{"compound": "BaB2S4", "space_group": "Cc", "method": "r²SCAN", "barium phonon band centre [cm-1]": 73, "boron phonon band centre [cm-1]": 629, "sulfur phonon band centre [cm-1]": 271}
{"compound": "GdZnSi3(1 1 1)", "space_group": "Cmmm", "method": "r2SCAN+rVV10", "remark": "perhaps lowered by a distortion", "surface energy [J/m²]": 0.79}
{"compound": "Mg4Cu3Au", "space_group": "P4/mmm", "method": "r²SCAN", "shortest Mg–Cu bond length [angstrom]": 2.71, "shortest Mg–Au bond length [angstrom]": 2.76}
{"compound": "Ge3Sc2Se3Te3", "space_group": "R3m", "system": "external pressure of 2 GPa", "method": "r2SCAN+rVV10", "DOS within ~0.4 eV of EF [states/eV per atom]": 0.211}
{"compound": "barium yttrium tantalate", "space_group": "I4/m", "method": "GGA-PBEsol", "lowest ω_opt(Γ) (< 0 if imaginary) [cm-1]": 25.23}
{"compound": "CuScTiS4", "space_group": "Imma", "method": "r²SCAN", "G-modulus [GPa]": 39.4, "modulus of elasticity in tension [GPa]": 103, "Poisson's ratio σ": 0.31, "calculated density [g/cm3]": 3.58, "B [GPa]": 89.4, "A^U": 0.24}
{"compound": "HgBeSe2", "space_group": "Pna21", "system": "Be vacancy (V_{Be})", "method": "HSE", "remark": "further charges may be stable", "(+2/0) level relative to the valence band maximum [eV]": 0.49, "(+2/0) level's depth below the conduction band minimum [eV]": 1.42, "(0/-2) level relative to the valence band maximum [eV]": 0.73, "(0/-2) level's depth below the conduction band minimum [eV]": 1.19}
{"compound": "V3Al", "space_group": "P4/mmm", "method": "N12", "θD from elastic constants [K]": 451.7}
{"compound": "lutetium digermanate", "space_group": "Fd-3m", "system": "with the lattice vectors of Lu2Si2O7", "method": "HSE", "calculated band gap [eV]": 6.63}
{"compound": "Fr2PdH6", "space_group": "Fm-3m", "method": "r²SCAN", "atomic volume [A^3/atom]": 21.5}
{"compound": "Si46N34C20 glass (2.736 g/cm3)", "method": "r2SCAN+rVV10", "remark": "a learned potential made the glass; the glass is under strong stress", "Cahill-Pohl lower limit to the thermal conductivity at 300 K [W/m·K]": 1.5, "glass-limit thermal conductivity from Cahill's formula for T ≫ ΘD [W/m·K]": 2.3, "longitudinal wave velocity [km/s]": 9.89, "transverse sound velocity vt [km/s]": 6.21}
{"compound": "Zr3Co4Ge2Si2", "space_group": "Immm", "method": "r²SCAN", "G-modulus [GPa]": 110, "modulus of elasticity in tension [GPa]": 268, "Poisson's ratio σ": 0.22, "calculated density [g/cm3]": 7.39, "B [GPa]": 162, "A^U": 0.17}
{"compound": "La2Ta2O7F2", "space_group": "C2/m", "system": "at 300 K", "method": "r²SCAN", "median mean free path (MFP) of heat-conducting phonons [nm]": 24, "median phonon group velocity (heat-carrying modes) [km/s]": 2.6, "median heat-carrier lifetime [ps]": 7.2}
{"compound": "C14H18Ag2Cl4N2", "space_group": "C2/m", "method": "HSE06+D3", "atomic volume [A^3/atom]": 11.5}
{"compound": "hafnium(IV) oxide", "space_group": "P42/nmc", "system": "Nb atom occupying a Hf lattice site (Nb_{Hf})", "method": "HSE", "(+1/0) level relative to the valence band maximum [eV]": 3.84, "(+1/0) level's depth below the conduction band minimum [eV]": 2.53, "(0/-1) level relative to the valence band maximum [eV]": 4.34, "(0/-1) level's depth below the conduction band minimum [eV]": 2.03}
{"compound": "IrCdTlH6", "space_group": "P312", "method": "r²SCAN", "ΔHf [eV atom⁻¹]": -0.06}
{"compound": "Li2MgIr", "space_group": "P-43m", "method": "r²SCAN", "plasma frequency [eV]": 5.32, "√⟨v_F²⟩ [×10⁵ m/s]": 7.06, "λ × ρ0 [×10⁻¹⁶ Ω m²]": 13.0}
{"compound": "Ba2Sr2BeO5", "space_group": "Cmcm", "method": "r²SCAN", "atomic volume [A^3/atom]": 17.1}
{"compound": "GdPt", "space_group": "Pnma", "method": "B3LYP", "atomic volume [A^3/atom]": 23.7, "measured": "volume 22.25 Å³/atom (diffraction)"}
{"compound": "film of trigonal SiO2(10-10) on orthorhombic BaPdS2(110)", "method": "r2SCAN+rVV10", "shortest interfacial contact distance [angstrom]": 2.15}
{"compound": "divanadium pentoxide", "space_group": "C2", "method": "HSE", "calculated band gap [eV]": 2.41, "measured": "V2O5 (Pmmn): band gap 2.35 eV"}
{"compound": "cesium fluoborate", "space_group": "Pnma", "system": "O atom occupying a F lattice site (O_{F}), Wyckoff position 4c at (0.12, 0.25, 0.56)", "method": "r2SCAN with HSE06 band edges", "number of unpaired electrons in the +2 charge state": 1, "number of unpaired electrons in the 0 charge state": 1, "number of unpaired electrons in the -1 charge state": 0.00}
{"compound": "Sr7Hf(BO3)6", "space_group": "R-3", "system": "B vacancy (V_{B})", "method": "HSE", "(+2/+1) level relative to the valence band maximum [eV]": 0.52, "(+2/+1) level's depth below the conduction band minimum [eV]": 5.61, "(+1/0) level relative to the valence band maximum [eV]": 1.56, "(+1/0) level's depth below the conduction band minimum [eV]": 4.57, "(0/-1) level relative to the valence band maximum [eV]": 2.45, "(0/-1) level's depth below the conduction band minimum [eV]": 3.67}
{"compound": "RhTaO4", "space_group": "I41md", "method": "r²SCAN", "average LO phonon energy [meV]": 54}
{"compound": "ordered Hf0.5Ti0.5Te2", "space_group": "C2/m", "method": "r2SCAN+D3(BJ)", "length of lattice vector a [angstrom]": 14.89, "cell parameter along the b axis [angstrom]": 3.874, "lattice constant c [angstrom]": 6.721, "calculated density [g/cm3]": 7.062, "mean nearest-neighbour distance [angstrom]": 2.803, "conventional unit cell angle β [degrees]": 116.7}
{"compound": "ordered In0.25Al0.75As", "space_group": "P-43m", "system": "As self-interstitial (As_{i})", "method": "r2SCAN with HSE06 band edges", "remark": "further charges may be stable", "FWHM at 300 K of the luminescence from hole capture by a centre of charge -1 [eV]": 0.26}
{"compound": "Li4Ge3SiO10", "space_group": "P1", "method": "r²SCAN", "elastic stiffness C44 [GPa]": 34.7, "elastic stiffness C55 [GPa]": 30.0, "elastic stiffness C66 [GPa]": 41.6, "elastic stiffness C14 [GPa]": 0.1, "elastic stiffness C15 [GPa]": -1.4, "elastic stiffness C16 [GPa]": -0.5}
{"compound": "Tm2Hg(0 1 0)", "space_group": "Pnma", "method": "r2SCAN+rVV10", "workfunction [eV]": 3.67}
{"compound": "Nb3SiB", "space_group": "Cmcm", "method": "r²SCAN", "elastic stiffness C44 [GPa]": 125, "elastic stiffness C55 [GPa]": 138, "elastic stiffness C66 [GPa]": 154}
{"compound": "MnAu2Ga", "space_group": "Fm-3m", "method": "GGA-PBEsol", "lowest ω_opt(Γ) (< 0 if imaginary) [cm-1]": 84.16}
{"compound": "Zr5Fe4Rh", "space_group": "P4/mmm", "method": "r²SCAN", "imaginary part of the dielectric constant due to interband transitions at 0.5 eV": 78, "imaginary part of the dielectric constant due to interband transitions at 0.75 eV": 30, "imaginary part of the dielectric constant due to interband transitions at 1 eV": 27, "imaginary part of the dielectric constant due to interband transitions at 1.25 eV": 26, "imaginary part of the dielectric constant due to interband transitions at 1.5 eV": 24, "imaginary part of the dielectric constant due to interband transitions at 2 eV": 19}
{"compound": "Ti3Nb2Mo3", "space_group": "Immm", "method": "r²SCAN", "K0 [GPa]": 167}